DFT results

Compound; Space group; System; Functional; Remark; Result; observed
chalcopyrite CdSnAs2; -; biaxial ε∥ = +1.6%, (110) plane; r²SCAN; -; frequency of the lowest Γ-point optical mode (negative values denote imaginary frequencies) 46.32 1/cm; -
Ag2TeS; Cmc2_1; -; r2SCAN+rVV10; -; atomic volume 24 Å³ per atom; -
Sr6GaN5; P63/mcm; N 1s core level, reference: TiN, in space group 225; r²SCAN; -; "EB measured from E_VBM 394.64 eV; core-level shift -2.53 eV; initial-state component of the XPS chemical shift -2.79 eV; core-hole screening contribution to the binding energy shift 0.26 eV"; -
interfacial Na interstitial in the abrupt model of SiO2 on Si(111); -; impurity sheet density 1.95×10¹⁴ cm⁻²; HSE06; "includes band bending; a lone dopant may differ; an idealized interface; this method failed its lab check"; ΔV_dopant (electron energy, SiO2 − Si) -2.44 eV; -
GaSbO4; Cmmm; holes; r2SCAN + SOC; -; "Seebeck coefficient S at T = 900 K and doping concentration 1e+18 cm⁻³ 699 uV/K; Seebeck coefficient S at T = 900 K and doping concentration 1e+19 cm⁻³ 501 uV/K; Seebeck coefficient S at T = 900 K and doping concentration 1e+20 cm⁻³ 306 uV/K; Seebeck coefficient S at T = 900 K and doping concentration 1e+21 cm⁻³ 139 uV/K"; -
LuGeBi; Cmcm; in the YGeBi lattice; r²SCAN; -; theoretical E_gap 0.0 eV; -
InAl5P6; C222; neutral missing phosphorus atom (next to 4 Al), simulation box of 24 atoms; r²SCAN; -; "total spin magnetic moment of the cell 1 μ_B; maximum spin magnetic moment on a single atom 0.072 μ_B"; -
zinc-blende SiGe; F-43m; B on Si's site next to P on Si's site, an ordered alloy; HSE06; B_Si–P_Si(0) can rearrange into a lower defect; spin magnetic moment in the 0 charge state 0 μ_B; -
LiBS2O8; Pc; (021) slab, top layer a half-occupied layer of O, then O, O (out of 3 O) and 2 O, from the bulk band edges; r²SCAN; -; surface electron affinity 2.2 eV; -
K3Al2As3; P21/m; -; r2SCAN+rVV10 and r2SCAN; -; "Fröhlich coupling constant α for electrons 1.08; electron polaron binding energy Ep 24 meV; m*_pol (electron) 0.35 m_e; αh 2.14; binding energy of the hole polaron 49 meV; effective mass of the hole polaron 1.7 m_e"; -
Al4GaAs5; Imm2; -; AM05; -; theoretical min. direct gap 1.452 eV; -
O3-NaTiS2; -; -; HSE06; -; largest absolute integrated magnetization in any Ti atomic sphere 0.81 μ_B; -
Ca5MgCl12; C2/m; -; r2SCAN+rVV10; -; "intralayer electron effective mass 0.96 m_e; electron density-of-states effective mass 3.7 m_e; 300 K effective density of conduction-band states NC 1.8e+20 per cm³; energy separation to the next conduction band 0.10 eV; effective mass of a hole (m*h) 1.7 m_e; hole eff. mass (in-plane) 3.5 m_e"; -
RhNiMg2; P4/mmm; -; r²SCAN; -; atomic volume 14 Å³ per atom; -
CoRu4Al5; P4/mmm; -; r²SCAN; -; atomic volume 13 Å³ per atom; -
CuFe2(AsO4)2(OH)2; P-1; -; r2SCAN+U; -; "distance to the convex hull 0.0 meV per atom; calculated density 4.34 g/cm3"; -
Ti2S; Pnma; -; r²SCAN; -; "bare plasma frequency ωpl 2.06 eV; vF,rms 1.90 ×10⁵ m/s; interconnect figure of merit ρλ 23.3 ×10⁻¹⁶ Ω m²; lowest plasma frequency ωp 1.56 eV; plasma frequency along the direction where it is highest 2.35 eV; ρ × λ (best axis) 17.9 ×10⁻¹⁶ Ω m²"; -
F-43m copper(I) chloride (110) grown on Pn-3m SiC2N4(110); -; -; r2SCAN+rVV10; -; "ideal work of separation (W_sep) 0.24 J/m²; minimum interfacial distance 1.91 angstrom; interface dipole 0.16 eV"; -
MoCr2Ga; Ama2; -; r²SCAN; -; atomic volume 14 Å³ per atom; -
α-SnSe; Pnma; -; r2SCAN, Reuss's bound, as under hydrostatic pressure; -; bulk modulus B 22 GPa; bulk modulus = 31.1 GPa (alpha-SnSe, GeS type, orthorhombic Pnma, synchrotron powder XRD in DAC)
Tm6UO12; R-3; for T = 300 K; r²SCAN; -; "lattice heat conductivity 5.2 W/m-K; kL (no isotope scattering) 5.2 W/m-K; κph with boundary scattering for 100 nm grains 3.2 W/m-K; lattice contribution to the thermal diffusivity 2.1 mm²/s; volumetric heat capacity at constant volume 2.49 MJ/(m³ K); heat-capacity-weighted anharmonic linewidth-to-frequency ratio in percent 2.0"; -
Ti2WSi2; P4/mbm; -; OFR2; -; atomic volume 15 Å³ per atom; -
Ti2FeNi; P4/mmm; -; r²SCAN; -; "average Ti Bader charge 1.28 e; average Fe Bader charge -1.24 e; average Ni Bader charge -1.32 e"; -
TaMo3; Immm; -; EAM (force field); -; atomic volume 16 Å³ per atom; -